{"formula": "MnInAsO6", "sg": "P312", "xc": "r2SCAN+U", "E_f [eV/atom]": -1.77}
{"formula": "NaCu(SO4)2", "sg": "C2/m", "xc": "r2SCAN meta-GGA", "S–O nearest-neighbor distance [Å]": 1.44, "Cu–O nearest-neighbor distance [Å]": 1.94, "Na–O nearest-neighbor distance [Å]": 2.39}
{"formula": "CaEuAu2Bi2 intermetallic", "sg": "P3m1", "xc": "r2SCAN+rVV10", "avg. Bader vol. (Ca) [Å3]": 14.5, "avg. Bader vol. (Eu) [Å3]": 20.9, "avg. Bader vol. (Au) [Å3]": 29.0, "avg. Bader vol. (Bi) [Å3]": 32.2}
{"formula": "SrNi2Al intermetallic", "sg": "P6_3/mmc", "xc": "r2SCAN meta-GGA", "imaginary part of the interband dielectric function at 0.5 eV": 13, "imaginary part of the interband dielectric function at 0.75 eV": 5.4, "imaginary part of the interband dielectric function at 1 eV": 21, "imaginary part of the interband dielectric function at 1.25 eV": 15, "imaginary part of the interband dielectric function at 1.5 eV": 12, "imaginary part of the interband dielectric function at 2 eV": 10}
{"formula": "strontium bismuth gold selenide (SrBiAuSe3)", "sg": "P2_1/m", "xc": "r2SCAN+rVV10", "C44 [GPa]": 12.6, "C55 [GPa]": 8.3, "C66 [GPa]": 56.0, "C15 [GPa]": -3.0, "C25 [GPa]": -3.8, "C35 [GPa]": -1.0}
{"formula": "orthorhombic antimony selenide", "case": "C_Sb, Wyckoff 4c, x = 0.36, y = 0.25, z = 0.96", "xc": "r2SCAN+rVV10 with HSE06 band edges", "PL FWHM (300 K, hole capture, initial charge -1) [eV]": 0.29}
{"formula": "strontium gold silicide (SrAuSi3)", "sg": "I4mm", "measured": "Debye temperature 410 K (polycrystal, calorimetric, low-temperature specific heat)", "xc": "r2SCAN meta-GGA", "largest phonon frequency in the Brillouin zone [cm⁻¹]": 356, "mean phonon frequency [cm⁻¹]": 191, "Debye temperature from the mean phonon frequency [K]": 367, "max. phononic bandgap width [cm⁻¹]": 0, "zero-point energy correction [meV/atom]": 35.6, "specific heat cv at 298 K [J/(g K)]": 0.311}
{"formula": "manganese silicide (Mn5Si3)", "sg": "I4/mcm", "xc": "r2SCAN+SOC", "spin-only saturation magnetization μ₀M_s [T]": 1.61}
{"formula": "strontium iridium oxide (Sr3IrO6)", "sg": "R-3", "case": "at a temperature of 600 K", "xc": "r2SCAN meta-GGA", "frequency at which the normalised accumulated lattice thermal conductivity for 100 nm crystallites reaches 50% [cm⁻¹]": 51, "frequency at which the normalised accumulated lattice thermal conductivity for 100 nm crystallites reaches 90% [cm⁻¹]": 139}
{"formula": "ZnGe0.125Ti0.875O3", "sg": "R-3", "case": "disordered solid solution", "xc": "HSE06 hybrid DFT", "theoretical VBM–CBM gap [eV]": 4.78}
{"formula": "LiEr2(SO4)2F3", "sg": "Pbcn", "xc": "r2SCAN meta-GGA", "mh* along c [m_e]": 11, "effective mass of holes in the b direction [m_e]": 22, "hole effective mass along the a axis [m_e]": 39}
{"formula": "K2NiCl4", "sg": "I4/mmm", "xc": "r2SCAN+U+rVV10", "in-plane (ab) electron effective mass [m_e]": 1.7}
{"formula": "lanthanum cobalt palladium arsenide (La2CoPd3As4)", "sg": "P-4m2", "xc": "r2SCAN meta-GGA", "magnitude of e²qQ/h at the Co site [MHz]": 38.3, "Co NQR frequency ν_NQR (highest line) [MHz]": 8.20}
{"formula": "K3Bi(0001)/La4Ti3O12(01-12) junction", "xc": "r2SCAN+rVV10 with HSE06 band edges", "band offset VBM(film) − VBM(substrate) [eV]": 3.11, "band offset CBM(film) − CBM(substrate) [eV]": -1.22}
{"formula": "LaPtGa6 intermetallic", "sg": "P4/mmm", "xc": "r2SCAN meta-GGA", "bare Drude plasma energy [eV]": 4.76, "smallest principal Drude plasma energy ħω_p [eV]": 3.72, "lowest plasmon energy ħω_pl [eV]": 14.11, "solar absorptance of an opaque sample [%]": 38, "visible light transmittance of a 10 nm film [%]": 19, "spectral width of the indefinite-permittivity range [eV]": 0.00}
{"formula": "Fe4TiSi3", "sg": "P4/mmm", "case": "N substituting for Si (site 3 of 3), 1 in 12", "xc": "r2SCAN meta-GGA", "substitution energy E_sub [eV]": 3.30}
{"formula": "magnesium cobalt oxide (Mg3Co2O7)", "sg": "Cmc2_1", "xc": "r2SCAN+U and HSE06", "frequency of the strongest IR mode [cm⁻¹]": 495, "infrared intensity IIR of the strongest IR-active phonon [km/mol]": 913, "total integrated IR intensity [km/mol]": 10223, "maximum polar-mode LO frequency ωLO [cm⁻¹]": 725}
{"formula": "Na5Y4Si4O16F", "sg": "I-4", "xc": "r2SCAN meta-GGA", "remark": "without LO-TO splitting", "top zone-centre optical mode [cm⁻¹]": 977}
{"formula": "Ra2HoCu2CoO7", "sg": "Pmmm", "xc": "r2SCAN+U", "mean atomic volume [Å3/atom]": 13.9}
{"formula": "Zr5Sn3 intermetallic", "sg": "P6_3/mcm", "measured": "formation enthalpy -569.6 kJ/mol (direct synthesis calorimetry)", "xc": "BEEF-vdW", "E_f [eV/atom]": -0.53}
{"formula": "SiSe2", "sg": "I4/mcm", "case": "Se on Si's site", "xc": "r2SCAN+rVV10 with HSE06 band edges", "remark": "further charges may be stable", "E(0/-1) - E_VBM [eV]": 1.64, "E_CBM - E(0/-1) [eV]": 0.86, "E(-1/-2) - E_VBM [eV]": 2.15, "E_CBM - E(-1/-2) [eV]": 0.35}
{"formula": "Y8BTe4S3", "sg": "R-3m", "xc": "r2SCAN+rVV10", "C11 [GPa]": 143, "C12 [GPa]": 36.0, "C13 [GPa]": 53.4, "C33 [GPa]": 137, "C44 [GPa]": 62.4, "C14 [GPa]": -20.0}
{"formula": "vanadium silicide (V2Si)", "sg": "I4/mcm", "xc": "HSE06 hybrid DFT", "E_f [eV/atom]": -0.51}
{"formula": "magnesium nickel palladium fluoride (MgNiPdF6)", "sg": "P4_2nm", "xc": "r2SCAN+U and HSE06", "ε(0)": 5.2}
{"formula": "smithsonite (ZnCO3)", "sg": "R-3c", "measured": "formation enthalpy -812.78 kJ/mol, or -1.6848 eV/atom (298.15 K)", "xc": "HSEsol", "E_f [eV/atom]": -1.58}
{"formula": "CuCd(AsO4)(OH)", "sg": "Pnma", "xc": "r2SCAN meta-GGA", "magnetization M [Bohr magnetons per atom]": 0.00}
{"formula": "SrNi2Cu3", "sg": "Cmcm", "xc": "r2SCAN meta-GGA", "E_f [eV/atom]": -0.02}
{"formula": "potassium cerium magnesium selenide (K3Ce3MgSe8)", "sg": "R-3m", "xc": "r2SCAN+rVV10", "ωp [eV]": 0.13, "square root of the mean-square Fermi velocity [×10⁵ m/s]": 0.12, "ρ0 × λ [×10⁻¹⁶ Ω m²]": 422, "minimum unscreened plasma frequency [eV]": 0.01, "maximum plasma frequency [eV]": 0.15, "ρλ product along the best axis [×10⁻¹⁶ Ω m²]": 283}
{"formula": "Ta2WZrC4", "sg": "Cmmm", "xc": "DFT (PBEsol)", "remark": "without LO-TO splitting", "top zone-centre optical mode [cm⁻¹]": 686}
{"formula": "DyI2Cl", "sg": "C2/m", "xc": "r2SCAN+rVV10 shifted to the HSE06 gap", "remark": "4f levels left out", "photon energy hν at the 1 per micron onset of direct absorption [eV]": 4.16, "theoretical blueshift of the absorption onset from the bandgap [eV]": 0.37, "photon energy hν at the 10 per micron onset of direct absorption [eV]": 4.36, "direct optical absorption coefficient α at λ = 589 nm [per μm]": 0.00, "ideal solar conversion efficiency of a 0.5 micron thick PV cell without phonon-assisted absorption [%]": 0.0}
{"formula": "PaPd6Pb intermetallic", "sg": "P4/mmm", "xc": "r2SCAN meta-GGA", "mean atomic volume [Å3/atom]": 17.3}
{"formula": "Sr2Zn5Sn intermetallic", "sg": "Cmcm", "case": "119Sn Mössbauer spectroscopy", "xc": "r2SCAN meta-GGA", "tin isomer shift referenced to SnO2 or CaSnO3 [mm/s]": 1.95, "ΔEQ(Sn) [mm/s]": 0.84, "Vzz(Sn) [×10²¹ V/m²]": -10.1, "EFG asymmetry parameter η at the Sn site": 0.06}